First-principles data

r2SCAN+U gives Mg4VO5 [P-3m1] (temperature: 300) (remark: without scattering by spins) a mean lattice thermal conductivity with one isotope of each element at 300 K by the Boltzmann equation in r2SCAN+U of 27.49 W/(m K).

r2SCAN+U gives Mn<sub>6</sub>O<sub>11</sub>F [C2] a log moment slope with log volume of 0.54 and a hydrostatic bulk modulus of 216 GPa.

DFT-r2SCAN gives Zn<sub>7</sub>Mn<sub>9</sub>S<sub>16</sub> [P-4] a bulk modulus of 67 GPa.

DFT-r2SCAN gives NaLaRu<sub>4</sub>As<sub>4</sub> [P4/mmm] an energy of formation of -0.65 eV per atom.

DFT-HSE06 gives Ba2SrMoO6 [Fm-3m] a calculated least direct gap of 3.51 eV and a calculated band gap with spin-orbit coupling of 3.46 eV.

DFT-r2SCAN predicts that the (211) facet of c-trizirconium tetranitride [I-43d] (remark: may be polar) has a surface energy of 2.08 J/m².

r2SCAN+rVV10 predicts that a self-trapped hole in C10H8N6Se2Zn [Cmce] has a trapping energy of 0.58 eV, a level above valence band of 1.52 eV and a distortion energy of 0.94 eV.

r2SCAN+rVV10 gives C<sub>10</sub>H<sub>12</sub>INO<sub>6</sub>S [P1] an electron density of states mass of 7.0 m_e, an effective density of conduction states at 300 K of 4.7e+20 per cm³, a distance to the next conduction band of 0.03 eV, a hole mass of 21 m_e, a hole density of states mass of 10 m_e and an effective density of valence states at 300 K of 8.4e+20 per cm³.

r2SCAN+rVV10 predicts that BaSrPdGa [R3m] (4 GPa) has a density of states within about 0.2 eV of the Fermi level of 1.002 states/eV per atom and a mean Fermi velocity of 3.094 10⁵ m/s.

As measured, UO3 (Pm-3m) has a volume of 17.82 Å³/atom (diffraction). DFT-r2SCAN gives uranic oxide (UO<sub>3</sub>) [C2/c] a volume of 13.4 Å³ per atom.

r2SCAN+DMFT at 600 K with a fixed double counting, paramagnetic predicts that TiMo4Re2Se8 [P-1] (double counting: fixed, bands: r2scan, kelvin: 600) has a paramagnet's largest lasting local moment along one axis by DMFT of 1.65 μB and a largest instantaneous local moment along one axis by DMFT of 1.95 μB.

DFT-r2SCAN predicts that MnAu<sub>5</sub>Sb [P4/mmm] has a volume of 19.5 Å³ per atom.

DFT-r2SCAN gives NiPt<sub>2</sub> [P-3m1] an energy of formation of -0.14 eV per atom.

DFT-r2SCAN predicts that SrGaS3 [P-1] has a density of 3.56 g/cm³, an energy above competing phases of 87 meV/atom and a cohesive energy of 4.07 eV/atom.

DD-RSH-CAM gives monoclinic tetrabromomethane (6 GPa) a calculated smallest direct gap of 4.184 eV.

DFT-r2SCAN predicts that VZnAl2 [I-4m2] has a field gradient Vzz (V) of -3.28 ×10²¹ V/m², a field gradient's asymmetry (V) of 0.00, a quadrupole coupling size (V) of 4.13 MHz, a highest NQR line (V) of 0.884 MHz, a field gradient Vzz (Zn) of -2.45 ×10²¹ V/m² and a field gradient's asymmetry (Zn) of 0.00.

DFT-HSE06 gives RbTl(SO<sub>4</sub>)<sub>2</sub> [R32] a calculated band gap of 3.89 eV.

DFT-r2SCAN gives barium calcium tungsten oxide (Ba<sub>2</sub>CaWO<sub>6</sub>) [I4/m] an energy above hull of 0.0 meV/atom, a cohesive energy of 6.19 eV/atom, a density of 6.66 g/cm³ and a formation energy with spin-orbit coupling of -3.068 eV/atom.

DFT-r2SCAN gives LaRuGa<sub>4</sub> [Pmma] a colour CIELAB (L*) of 79, a colour CIELAB (a*) of -2, a colour CIELAB (b*) of 5 and a colour CIELAB (C*) of 5.

DFT-r2SCAN gives the (001) facet of LaMnCuGe<sub>2</sub> [I-4m2] (half a layer of La termination above Ge) a work function of 2.20 eV.

DFT-r2SCAN predicts that the (113) facet of MgPd<sub>5</sub>Te [P4/mmm] has a work function of 4.67 eV.

DFT-r2SCAN predicts that U<sub>2</sub>AsN<sub>2</sub> [P-3m1] has a states at Fermi level with spin-orbit coupling of 0.45 per eV per atom.

r2SCAN+U+rVV10 gives KNiInCl<sub>6</sub> [P312] a mean electron mass of 19.00 electron masses.

DFT-r2SCAN gives NH<sub>4</sub>MnAs<sub>3</sub>S<sub>6</sub> [R3] a highest phonon frequency of 3397 cm-1, a highest longitudinal phonon frequency at gamma of 3395 cm-1, a mean phonon frequency of 619 cm-1, a Debye temperature of the mean phonon frequency of 1187 K, a widest phonon gap of 1496 cm-1 and a zero point energy of 115.1 meV/atom.

EAM (force field) gives PtPdNi<sub>2</sub> [R3m] a volume of 12.9 Å³ per atom.

DFT-r2SCAN predicts that Zr<sub>3</sub>Rh<sub>2</sub>Ir [Cmmm] has a wavelength (dip in reflectance) of 490 nm and a reflectance (dip in reflectance) of 33 %.

MS-PBEl predicts that strontium iron niobate (Sr<sub>2</sub>FeNbO<sub>6</sub>) [C2/m] (ε_[010] = -1.2%, uniaxial) (remark: not the ground state) has a largest spin moment on one atom of 0.987 μB.

Meep, on r2SCAN+rVV10 predicts that antifluorite Ag2Te [Fm-3m] has a wire grid's extinction ratio at 365 nm of 30.6 dB and a wire grid's transmittance at 365 nm of 65 %.

DFT-r2SCAN predicts that Hf<sub>2</sub>MoSb [P4/mmm] has an electrons per atom (filled shells, Hf 5d) of 3.1, a band centre from the Fermi level (filled shells, Hf 5d) of -2.37 eV, an electrons per atom (filled shells, Mo 4d) of 5.4, a band centre from the Fermi level (filled shells, Mo 4d) of -1.92 eV, an electrons per atom (filled shells, Sb 5s) of 1.4 and a band centre from the Fermi level (filled shells, Sb 5s) of -10.66 eV.

DFT-r2SCAN gives LiBe<sub>2</sub>AlO<sub>4</sub> [I-4] a density of 2.96 g/cm³, an energy above competing phases of 72 meV/atom and a cohesive energy of 5.92 eV/atom.

DFT-r2SCAN gives RuIr<sub>3</sub>O<sub>8</sub> [Immm] a log moment slope with log volume of 8.10 and a hydrostatic bulk modulus of 283 GPa.

DFT-HSE06 gives HfZrAuZn [P4mm] a calculated band gap of 0.00 eV.